{"compound": "Rb2Pa2S5", "space_group": "No. 64", "method": "r²SCAN+rVV10", "hull distance [meV per atom]": 0.0, "E_coh [eV atom⁻¹]": 5.26, "mass per unit volume [g/cm³]": 5.67, "spin-orbit-corrected formation energy per atom [eV atom⁻¹]": -1.849}
{"compound": "cotunnite HfO2", "method": "TM", "E_f [eV atom⁻¹]": -3.60, "expt.": "HfO2 (phase not stated): formation enthalpy = -271 kcal/mol (298 K)"}
{"compound": "Nb2VMo3", "space_group": "P4/mmm", "method": "DFT (r2SCAN)", "reflectivity for light of wavelength 450 nm [%]": 58, "reflectivity for light of wavelength 550 nm [%]": 59, "reflectivity for light of wavelength 633 nm [%]": 57, "reflectivity for light of wavelength 650 nm [%]": 58}
{"compound": "calcium ferrite-type CaAl2O4", "system": "point defect H_i", "method": "r²SCAN, against HSE06's band edges", "depth of the donor charge transition level from the CBM [eV]": 1.70, "acceptor level above the VBM [eV]": 5.05, "depth of the deepest CTL from the closest band edge [eV]": 1.70, "defect formation energy of the +1 hydrogen interstitial at the valence band edge with respect to gaseous H2 [eV]": -1.48}
{"compound": "Fe5Si3", "space_group": "Cmmm", "system": "double counting: fixed, bands: pbesol, kelvin: 600", "method": "PBEsol+DMFT at 600 K with a fixed double counting, paramagnetic", "paramagnetic DMFT band gap [eV]": 0.0, "maximum persistent local magnetic moment along one axis in the paramagnetic state (DMFT) [μ_B]": 2.29, "largest DMFT instantaneous local moment m_inst along the spin quantisation axis [μ_B]": 2.56, "expt.": "Fe5Si3 (P63/mcm): band gap = 0 eV (metallic, no gap)"}
{"compound": "Ti2Mo2N3", "space_group": "No. 139", "method": "hybrid DFT (HSE06)", "wavenumber of the lowest-lying optical phonon at the Brillouin zone centre (negative if imaginary) [cm^-1]": 94.21}
{"compound": "TiSn3O8", "space_group": "Immm", "system": "interstitial O, in the growth that favours it most", "method": "r²SCAN with HSE06 band edges", "remark": "further charges may be stable", "defect formation energy at mid-gap [eV]": 3.33}
{"compound": "Li2MgCdCl6", "space_group": "No. 146", "method": "DFT (r2SCAN)", "hull distance [meV per atom]": 23, "E_coh [eV atom⁻¹]": 3.24, "mass per unit volume [g/cm³]": 2.90}
{"compound": "MnCu", "space_group": "No. 123", "system": "in the MnPd lattice", "method": "OFR2", "DOS near EF (about ±0.4 eV) [states/eV per atom]": 0.583, "maximum site-projected spin moment [μ_B]": 3.827}
{"compound": "Pd3RuO8(01-12)", "space_group": "No. 166", "method": "DFT (r2SCAN)", "surface energy per unit area [J m-2]": 0.89}
{"compound": "Ca2Zn2SeS3", "space_group": "No. 5", "method": "DFT (r2SCAN)", "wavenumber of the lowest-lying optical phonon at the Brillouin zone centre (negative if imaginary) [cm^-1]": 75.31, "direction-averaged optical dielectric constant": 5.133, "directionally averaged long-wavelength refractive index": 2.265}
{"compound": "CaPdIn2", "space_group": "No. 63", "method": "DFT (r2SCAN)", "E_f [eV atom⁻¹]": -0.71}
{"compound": "KPbYCl6", "space_group": "No. 163", "method": "r²SCAN+rVV10", "atomic volume [Å³ per atom]": 31.7}
{"compound": "Ti3WO8", "space_group": "No. 71", "method": "MS-B86bl", "magnetization M [μ_B/atom]": 0.15}
{"compound": "trigonal zirconium diselenide (0001) grown on orthorhombic molybdenum trioxide (100)", "method": "r²SCAN+rVV10", "work per unit area to separate the interface into two free surfaces [J m-2]": 0.181, "shortest nearest-neighbour distance across the interface [Å]": 3.05, "interfacial dipole shift [eV]": -0.650}
{"compound": "C16H14BrNO2S2", "space_group": "No. 2", "method": "r²SCAN+rVV10", "effective mass of electrons [m_0]": 7.70}
{"compound": "BaAg2SiS4", "space_group": "No. 23", "system": "in the BaAg2SiSe4 lattice", "method": "PBE0", "theoretical direct band gap [eV]": 3.263, "expt.": "unstrained BaAg2SiS4 (I-42m): smallest direct gap = 2.7 eV (powder, diffuse reflectance)"}
{"compound": "Gd2Cl3", "space_group": "C2/m", "method": "r²SCAN+rVV10", "theoretical minimum vertical gap between the valence and conduction bands [eV]": 0.77, "expt.": "band gap = 0.85 eV (electrical measurements)"}
{"compound": "YHg3", "space_group": "P63/mmc", "method": "DFT (r2SCAN)", "atomic volume [Å³ per atom]": 23.4, "expt.": "volume = 22.56 Å³/atom (diffraction)"}
{"compound": "TaB2", "space_group": "Pmmn", "method": "hybrid DFT (HSE06)", "E_f [eV atom⁻¹]": -0.35, "expt.": "TaB2 (AlB2 type, P6/mmm): formation enthalpy = -52 kcal/mol (298 K)"}
{"compound": "CaCu", "space_group": "Cmcm", "method": "DFT (r2SCAN)", "atomic volume [Å³ per atom]": 23.6}
{"compound": "CuSnTe2", "space_group": "No. 166", "method": "MACE-MPA-0 (machine-learned potential)", "wavenumber of the lowest-lying optical phonon at the Brillouin zone centre (negative if imaginary) [cm^-1]": 48.52}
{"compound": "Ta2CoRu5", "space_group": "I4/mmm", "system": "at 1.5 GPa", "method": "DFT-PBEsol", "wavenumber of the lowest-lying optical phonon at the Brillouin zone centre (negative if imaginary) [cm^-1]": 67.68}
{"compound": "Pd2Au5Zn5", "space_group": "No. 12", "method": "DFT (r2SCAN)", "E_f [eV atom⁻¹]": -0.25}
{"compound": "RhPtIn2", "space_group": "P4/mmm", "method": "DFT (r2SCAN)", "reflectivity for light of wavelength 450 nm [%]": 41, "reflectivity for light of wavelength 550 nm [%]": 49, "reflectivity for light of wavelength 633 nm [%]": 48, "reflectivity for light of wavelength 650 nm [%]": 50}
{"compound": "MnPtCuGa", "space_group": "No. 216", "method": "DFT (r2SCAN)", "unscreened Drude plasma energy [eV]": 6.99, "lowest bulk plasmon energy [eV]": 14.35, "plasmonic quality factor −ε1/ε2 at 633 nm": 0.33, "percentage of solar radiation absorbed by an opaque slab [%]": 36, "T_vis of a 10 nm film [%]": 40, "avg. Im ε_inter for λ from 800 to 2500 nm": 15}
{"compound": "Sc2TeS2", "space_group": "No. 71", "method": "r²SCAN+rVV10", "square root of the per-axis mean-square displacement (MSD) of Sc at 0 K [Å]": 0.048, "square root of the per-axis mean-square displacement (MSD) of Te at 0 K [Å]": 0.048, "square root of the per-axis mean-square displacement (MSD) of S at 0 K [Å]": 0.051}
{"compound": "C8H21NO3Se", "space_group": "No. 2", "method": "r²SCAN+rVV10 shifted to the HSE06 gap", "refractive index at 589 nm in a direction 34° from the b axis": 1.60, "principal refractive index at 589 nm (46° from a)": 1.64, "refractive index at 589 nm at 37° to the c axis": 1.67}
{"compound": "In2Sn3S7", "space_group": "No. 11", "method": "hybrid DFT (HSE06)", "theoretical minimum vertical gap between the valence and conduction bands [eV]": 1.08, "mass per unit volume [g/cm³]": 4.84, "energy above the lowest-energy combination of other phases [meV per atom]": 49}
{"compound": "CaO2", "space_group": "No. 15", "method": "DFT (r2SCAN)", "hull distance [meV per atom]": 0.0, "E_coh [eV atom⁻¹]": 4.75, "mass per unit volume [g/cm³]": 3.24, "expt.": "CaO2 (I4/mmm): density = 3.23 g/cm³"}
{"compound": "Rb2N3I(100)", "space_group": "No. 127", "system": "d_slab = 6.2 Å", "method": "HISS", "surface electron affinity χ [eV]": 1.18}
{"compound": "MgInAlF6", "space_group": "No. 149", "method": "DFT (r2SCAN)", "atomic volume [Å³ per atom]": 15.1}